First-principles data

With r²SCAN shifted to the HSE06 gap + spin-orbit coupling, we obtain for Bi2WO10Te2 [C2/c] a nb(589 nm) of 2.39, an index of refraction at 589 nm along a principal axis tilted 14° from a of 2.41 and a principal refractive index at 589 nm (axis inclined 13° to c) of 2.46.
With GAM, we obtain for a (11-20) film of Rb3HCl2 (about 9 Å thick ({110} on the underlying cubic axes)) a conduction band minimum below the vacuum level of 1.08 eV.
Calculations on wolframite-type WMgO4 with r²SCAN yield a linear thermal expansion coefficient αa at 300 K of 8.5 ppm/K, a linear thermal expansion coefficient αb at 300 K of 7.4 ppm/K and a coefficient of thermal expansion (CTE) in the c direction at 300 K of 6.6 ppm/K. In experiments on it, the linear thermal expansion coefficient is 8.26 10⁻⁶/K (along b, 303 to 873 K, high-temperature powder XRD).
Calculations on Y8C3OS4 [R-3m] with r²SCAN yield a density of states at the Fermi energy of 0.21 per eV per atom.
Calculations on Al4Re3MnY2C2 [Fmmm] (constrained to the Y2MnFe3Al4C2 lattice) with GGA-PBEsol yield a magnetic moment of 0.09 μB per atom.
With r²SCAN+rVV10, we obtain for MoTe2 [P-6m2] a Mo 4d electron count per atom (filled states) of 5.4, an occupied Mo 4d band center relative to the valence band maximum of -2.19 eV, a Te 5s electron count per atom (filled states) of 1.8, an occupied Te 5s band center relative to the valence band maximum of -11.22 eV, a Te 5p electron count per atom (filled states) of 4.1 and an occupied Te 5p band center relative to the valence band maximum of -2.93 eV.
With r²SCAN, we obtain for YbLiSe2 [P6_3/mmc] a V/N of 23.4 Å^3/atom.
Calculations on InZnZr2Sc8 [I4/mmm] with MACE-MPA-0 (machine-learned potential) yield a bulk modulus B of 54 GPa.